Computed values

DFT-r2SCAN run on triclinic Au3IrOF4 (P-1) (remark: the magnetic order is undecided) finished: highest magnetic moment on any atom = 0.88 μB, net magnetization = 0.15 T, absolute value of the spin polarization at E_F = 78 %, E(lowest non-FM order) − E(FM) = 2 meV per magnetic atom
r²SCAN+rVV10 run on monoclinic Ag4MnO3S (Pm) finished: highest magnetic moment on any atom = 2.42 μB, net magnetization = 0.00 T, E(lowest non-FM order) − E(FM) = -105 meV per magnetic atom
DFT-r2SCAN run on cubic LiLa4Tl3 (Im-3m) finished: highest magnetic moment on any atom = 0.21 μB, net magnetization = 0.08 T, absolute value of the spin polarization at E_F = 31 %, E(lowest non-FM order) − E(FM) = 17 meV per magnetic atom
DFT-r2SCAN run on trigonal Fe2Co3Ga (P-3m1) finished: highest magnetic moment on any atom = 3.00 μB, net magnetization = 1.71 T, absolute value of the spin polarization at E_F = 63 %, E(lowest non-FM order) − E(FM) = 116 meV per magnetic atom
DFT-r2SCAN run on tetragonal Ni2Pd9InSe2 (P4/mmm) (remark: the magnetic order is undecided) finished: highest magnetic moment on any atom = 1.31 μB, net magnetization = 0.12 T, absolute value of the spin polarization at E_F = 5 %
DFT-r2SCAN run on Cd3Cr9TeS15 (Pm) finished: highest magnetic moment on any atom = 3.28 μB, net magnetization = 0.60 T, E(lowest non-FM order) − E(FM) = 4 meV per magnetic atom
r²SCAN+U run on monoclinic NiTeO4 (P21/c) finished: highest magnetic moment on any atom = 1.71 μB, net magnetization = 0.00 T, E(lowest non-FM order) − E(FM) = -16 meV per magnetic atom
DFT-HSE06 run on CsCoAlF6 (Imma) finished: highest magnetic moment on any atom = 2.65 μB, net magnetization = 0.00 T, E(lowest non-FM order) − E(FM) = -3 meV per magnetic atom
DFT-r2SCAN run on tetragonal Zr2Co2In (P4/mbm) finished: highest magnetic moment on any atom = 1.40 μB, net magnetization = 0.00 T, absolute value of the spin polarization at E_F = 0.00 %, E(lowest non-FM order) − E(FM) = -32 meV per magnetic atom
r²SCAN+rVV10 run on monoclinic CrZn3P4 (P21/c) finished: highest magnetic moment on any atom = 2.58 μB, net magnetization = 0.00 T, absolute value of the spin polarization at E_F = 0.00 %, E(lowest non-FM order) − E(FM) = -156 meV per magnetic atom
DFT-r2SCAN run on tetragonal Sr3RhO5 (P4/mbm) (remark: the magnetic order is undecided) finished: highest magnetic moment on any atom = 0.51 μB, net magnetization = 0.09 T, absolute value of the spin polarization at E_F = 100 %, E(lowest non-FM order) − E(FM) = 0.0 meV per magnetic atom
DFT-r2SCAN run on monoclinic Mg31AuC48 (Cm) finished: highest magnetic moment on any atom = 0.17 μB, net magnetization = 0.00 T, E(lowest non-FM order) − E(FM) = -1 meV per magnetic atom
DFT-r2SCAN run on orthorhombic Fe2TiSi (Pnma) finished: highest magnetic moment on any atom = 2.28 μB, net magnetization = 0.79 T, absolute value of the spin polarization at E_F = 9 %, E(lowest non-FM order) − E(FM) = 6 meV per magnetic atom
DFT-r2SCAN run on monoclinic Mn5Co3B32 (P2/m) (remark: the magnetic order is undecided) finished: highest magnetic moment on any atom = 0.90 μB, net magnetization = 0.17 T, absolute value of the spin polarization at E_F = 46 %, E(lowest non-FM order) − E(FM) = -4 meV per magnetic atom
DFT-r2SCAN run on hexagonal CrMnSi4 (P6222) (remark: the magnetic order is undecided) finished: highest magnetic moment on any atom = 1.27 μB, net magnetization = 0.17 T, absolute value of the spin polarization at E_F = 100 %, E(lowest non-FM order) − E(FM) = 2 meV per magnetic atom
r²SCAN+rVV10 run on tetragonal CuCrTiS4 (P4122) finished: highest magnetic moment on any atom = 2.69 μB, net magnetization = 0.00 T, E(lowest non-FM order) − E(FM) = -5 meV per magnetic atom
DFT-r2SCAN run on tetragonal YMo2N3 (I-4m2) (remark: the magnetic order is undecided) finished: highest magnetic moment on any atom = 0.09 μB, net magnetization = 0.04 T, absolute value of the spin polarization at E_F = 10 %, E(lowest non-FM order) − E(FM) = 1 meV per magnetic atom
r²SCAN+rVV10 run on tetragonal Mn4SiTe2 (I4/mmm) finished: highest magnetic moment on any atom = 3.94 μB, net magnetization = 0.00 T
r²SCAN+U run on Li2FeF4 (P42/mnm) finished: highest magnetic moment on any atom = 3.44 μB, net magnetization = 0.00 T, E(lowest non-FM order) − E(FM) = -1 meV per magnetic atom
r²SCAN+U run on rhombohedral LaFeO3 (R-3c) finished: highest magnetic moment on any atom = 3.92 μB, net magnetization = 0.00 T, E(lowest non-FM order) − E(FM) = -253 meV per magnetic atom [experiment: LaFeO3 (orthoferrite (perovskite), Pnma): saturation magnetisation = 0.00829 T (298 K, weak net moment of canted antiferromagnet); LaFeO3 (orthorhombic perovskite, Pnma): ordered moment = 4.6 μB (for Fe)]
DFT-r2SCAN run on hexagonal YFe3Ge2 (P6/mmm) finished: highest magnetic moment on any atom = 2.51 μB, net magnetization = 0.00 T, absolute value of the spin polarization at E_F = 0.00 %, E(lowest non-FM order) − E(FM) = -66.8 meV per magnetic atom
DFT-r2SCAN run on MnCo2As (Fm-3m) finished: highest magnetic moment on any atom = 3.43 μB, net magnetization = 1.48 T, absolute value of the spin polarization at E_F = 100 %, E(lowest non-FM order) − E(FM) = 224 meV per magnetic atom
r²SCAN+rVV10 run on orthorhombic MoMnSb2 (Pmc21) finished: highest magnetic moment on any atom = 3.64 μB, net magnetization = 0.45 T, absolute value of the spin polarization at E_F = 17 %, E(lowest non-FM order) − E(FM) = 44 meV per magnetic atom
r²SCAN+rVV10 run on orthorhombic CsNi30Sn6Te12 (Cmmm) (remark: the magnetic order is undecided) finished: highest magnetic moment on any atom = 0.17 μB, net magnetization = 0.04 T, absolute value of the spin polarization at E_F = 13 %, E(lowest non-FM order) − E(FM) = 2 meV per magnetic atom